Computed values

- Cd2AlPN4 (Pmn21): r2SCAN meta-GGA lattice constant a 6.124 Å, lattice constant b 5.931 Å, lattice constant c 5.310 Å, density 5.835 g/cm³, mean distance to the nearest neighbour 1.828 Å, mean distance from P to its 4 nearest neighbours 1.664 Å
- Tl2Au2PuSe4 (C2/m): r2SCAN+rVV10 electrons per atom (filled shells, Pu 5f) 5.2, band centre from the valence band top (filled shells, Pu 5f) -1.46 eV, electrons per atom (filled shells, Se 4p) 4.4, band centre from the valence band top (filled shells, Se 4p) -2.78 eV
- Ba4 Cr2 Mo1 O12 W1 (R-3m): r2SCAN+U gap slope with pressure -12.1 meV/GPa, calculated gap slope with log volume 1.96 eV, log moment slope with log volume 0.33, hydrostatic bulk modulus 162 GPa
- Ca2N (R-3m): AM05 volume 23.4 Å³/atom; vs measured: volume = 24.02 Å³/atom (298 K, diffraction)
- Ga4 Nb3 Ti1 (Pmm2), +2% biaxial strain in the (001) plane: PET-MAD-S 1.6 (machine-learned potential) energy relative to the unstrained cell 10.98 meV/atom, mean in-plane stress, positive in tension 5.255 GPa
- Pd1 Rh2 Y4 (R-3m): r2SCAN meta-GGA permittivity at 633 nm (ε1) -4.3, permittivity at 633 nm (ε2) 16
- Th2Co7 (P63/mmc): r2SCAN meta-GGA states at the Fermi level per eV per atom of its element (Th 6d) 0.45, states at the Fermi level per eV per atom of its element (Th 5f) 0.22, states at the Fermi level per eV per atom of its element (Co 3d) 0.95
- Sc2In2Se (R-3m): DFT (PBEsol) density 5.72 g/cm³, energy above competing phases 162 meV/atom, states at Fermi level 0.66 per eV per atom
- Cl4 K2 Pd1 (P4/mmm), at 300 K: r2SCAN+rVV10 frequency below which heat is carried (50%) 37 cm-1, frequency below which heat is carried (90%) 111 cm-1
- Cl6 Co1 Cu1 K2 (P-1): r2SCAN+U distance to the next valence band of its spin 0.01 eV
- F2 Mg1 Mn1 O8 P2 V1 (P1): r2SCAN+U distance to the next valence band of its spin 0.22 eV
- Ru3AuAl4 (Pmmm), Pd substituting for Ru (14-fold site), 1 in 12: SCAN+rVV10 density of states within about 0.4 eV of the Fermi level 0.198 states/eV per atom
- Cu1 Hf1 In1 S3 (P2_1/m): r2SCAN meta-GGA elastic constant (C11) 46.6 GPa, elastic constant (C12) 23.2 GPa, elastic constant (C13) 33.3 GPa, elastic constant (C22) 112 GPa, elastic constant (C23) 23.8 GPa, elastic constant (C33) 79.6 GPa
- Mn3 Nb6 O11 (P-3m1): r2SCAN+U shifted to the HSE06 gap refractive index at 589 nm (across c) 3.17, refractive index at 589 nm (along c) 3.00
- Li1 Lu1 O1 S1 (P4/nmm): PET-MAD-S 1.6+D3(BJ) (machine-learned potential) elastic constant C44 18.43 GPa, Poisson's ratio (Hill average) 0.277, longitudinal speed of sound in a polycrystal 4.476 km/s, transverse speed of sound in a polycrystal 2.487 km/s, elastic Debye temperature 336.8 K
- La3 O8 Y1 (Cm): r2SCAN+D3(BJ) calculated band gap 4.01 eV